1. Ta4Rh5Sb5 (I-4): r²SCAN C11 231 GPa, C12 117 GPa, C13 124 GPa, C33 233 GPa, C44 72.9 GPa, C66 61.6 GPa
2. Ir4Au5 (I4/mmm): r²SCAN density of states within about 0.2 eV of the Fermi energy 0.744 states/eV per atom
3. Na6Be8O11 (P-1), conduction electrons: HSE06 + SOC absolute Seebeck coefficient S(T = 900 K) at doping level N = 1e+18 cm⁻³ -566 μV/K, absolute Seebeck coefficient S(T = 900 K) at doping level N = 1e+19 cm⁻³ -369 μV/K, absolute Seebeck coefficient S(T = 900 K) at doping level N = 1e+20 cm⁻³ -182 μV/K
4. Sr2CaLaPt (P4/mmm): r²SCAN mean atomic volume 42 Å³/atom
5. YMnCoC2 (I-4m2): r²SCAN N(E_F) 0.45 per eV per atom
6. spinel zinc gallium oxide: r²SCAN mean atomic volume 10 Å³/atom
7. Ba2CeO4 (1 1 1) (Pbam): r²SCAN surface IP 3.8 eV
8. SnGe2O6 (C2/c): r²SCAN specific heat at constant volume at 298 K 0.446 kJ/(kg K)
9. CoPt2 (0 0 1) (I41/amd), 5.7-Å-thick slab: PBEsol+SOC total magnetic moment per atom 0.9 μB per atom
10. CsEuS2 (P63/mmc): r2SCAN+rVV10 ω_p 1.15 eV, rms Fermi velocity ⟨v_F²⟩^(1/2) 1.40 ×10⁵ m/s, ρ·λ 65.4 ×10⁻¹⁶ Ω m², smallest principal plasma frequency 0.36 eV, largest principal plasma frequency 1.39 eV, electrical resistivity times electron mean free path (ρ·λ) for transport along the best axis 47.2 ×10⁻¹⁶ Ω m²
11. Mg4ZnCdO6 (C2/m): rev-vdW-DF2 m_h* (harmonic average over directions) 1.051 mₑ
12. NaIn2CrF6 (Fm-3m): r2SCAN+U theoretical minimum direct energy gap 2.81 eV
13. KAuSe2 (P4/mbm): r²SCAN mean atomic volume 28 Å³/atom [experimental value: volume 27.16 Å³/atom (diffraction)]
14. Sc6Pt5Al (P2/m): r²SCAN unscreened Drude plasma energy 4.66 eV, smallest principal Drude plasma energy ħω_p 4.41 eV, energy of the lowest plasmon mode 12.66 eV, −ε′/ε″ (633 nm) 0.48, solar absorptance at zero transmittance 41 %, T_vis of a 10 nm film 46 %
15. 3R-calcium digermanide, conduction electrons: r2SCAN + SOC (remark: The undoped crystal's own electrons and holes change the coefficient by 10 μV/K or more up to 10²¹ per cm³ at 300 K, up to 10²¹ at 600 K and up to 10²¹ at 900 K, and the second set's often at heavier doping and lower temperature too. Those values hang on the overlap, and on giving electrons and holes the same relaxation time. r2SCAN can close a real gap) absolute Seebeck coefficient S(T = 900 K) at doping level N = 1e+18 cm⁻³ -51 μV/K, absolute Seebeck coefficient S(T = 900 K) at doping level N = 1e+19 cm⁻³ -51 μV/K, absolute Seebeck coefficient S(T = 900 K) at doping level N = 1e+20 cm⁻³ -55 μV/K, absolute Seebeck coefficient S(T = 900 K) at doping level N = 1e+21 cm⁻³ -66 μV/K
16. VMnB (Cmcm): r²SCAN theoretical density 6.14 g/cm^3, energy relative to competing phases 81 meV per atom, cohesive energy 5.23 eV atom⁻¹, electronic DOS g(E_F) 0.55 per eV per atom
17. BaPr2CuO5 (P4/mbm): r²SCAN pressure derivative of the highest mode frequency 6.0 cm-1/GPa, Grüneisen parameter of the highest-frequency mode 1.22, minimum mode Grüneisen parameter γ_min (ω ≥ 50 cm-1) 0.78, K 131 GPa
18. SrCa2YPd (P4/mmm): r²SCAN unscreened Drude plasma energy 2.63 eV, smallest principal Drude plasma energy ħω_p 2.40 eV, energy of the lowest plasmon mode 9.68 eV, −ε′/ε″ (633 nm) 0.79, solar absorptance at zero transmittance 37 %, T_vis of a 10 nm film 45 %
19. C7H6NNaO3S2 (P212121): r2SCAN+rVV10 distance to the convex hull 217 meV per atom, cohesive energy 4.83 eV atom⁻¹, theoretical density 1.77 g/cm^3
20. glassy Sn0.71Mg0.22Ga0.07O1.745: r2SCAN+rVV10 (remark: a learned potential made the glass) mass per unit volume 6.02 g/cm^3
21. Mn5VO12 (C2/m): r2SCAN+U+rVV10 average net Bader charge per Mn atom 1.99 e, average net Bader charge per V atom 2.22 e, average net Bader charge per O atom -1.01 e
22. Li3GdSb2 (P-3m1): r2SCAN + SOC orbital magnetic moment of gadolinium with spins along the a axis 0.019 μ_B
23. glassy silicon zirconium calcium aluminum oxynitride (Zr/(Si+Zr+Ca+Al) = 0.17, Ca/(Si+Zr+Ca+Al) = 0.1, Al/(Si+Zr+Ca+Al) = 0.09, N/(N+O) = 0.28): r2SCAN+rVV10 (remark: a learned potential made the glass; this method failed its lab check; its conductivities tend to be low) diffuson thermal conductivity (Allen-Feldman) at 300 K 0.865 W m-1 K-1, D_th at 300 K 0.437 mm²/s
24. Y2RuGa3 (P63/mmc): r²SCAN imaginary part of the interband dielectric function at 0.5 eV 26, imaginary part of the interband dielectric function at 0.75 eV 21, imaginary part of the interband dielectric function at 1 eV 42, imaginary part of the interband dielectric function at 1.25 eV 39, imaginary part of the interband dielectric function at 1.5 eV 24, imaginary part of the interband dielectric function at 2 eV 19
25. Hf3MoSe5Te3 (P3m1): r2SCAN+rVV10 heat of formation -1.0 eV atom⁻¹
26. sodium tetrafluoroscandate (P31): r²SCAN distance to the convex hull 6 meV per atom, cohesive energy 5.30 eV atom⁻¹, theoretical density 3.21 g/cm^3
27. W5Pt (Cmmm): GGA-PBEsol mean atomic volume 16 Å³/atom
28. barium aluminum borate difluoride (P63/m): r²SCAN first moment of the normalized barium partial phonon density of states 95 cm⁻¹, first moment of the normalized aluminum partial phonon density of states 464 cm⁻¹, first moment of the normalized boron partial phonon density of states 915 cm⁻¹, first moment of the normalized oxygen partial phonon density of states 530 cm⁻¹, first moment of the normalized fluorine partial phonon density of states 279 cm⁻¹
29. Ba2CrTe3 (Pnma): r2SCAN+rVV10 average net Bader charge per Ba atom 1.40 e, average net Bader charge per Cr atom 0.84 e, average net Bader charge per Te atom -1.21 e
30. Cu2ZnSiTeSe3 (Cm): r²SCAN hole effective mass along the b axis 0.24 mₑ, effective mass of holes at 6° to the ab-plane normal 0.76 mₑ, effective mass of holes at 6° to the a-axis 4.9 mₑ
31. GaAl2N3 (Immm), at a pressure of 2 GPa: MGGAC theoretical electronic band gap 4.0 eV [experimental value: GaAl2N3 (alloy, P63mc): band gap 4.87 eV (film, optical transmittance and reflectance)]
32. Ta2InSe2S2 (Cc), ordering with Cc symmetry, 57% of pairs unlike: PET-OMat-S (machine-learned potential) ΔE relative to the Imm2 configuration 5.722 meV per atom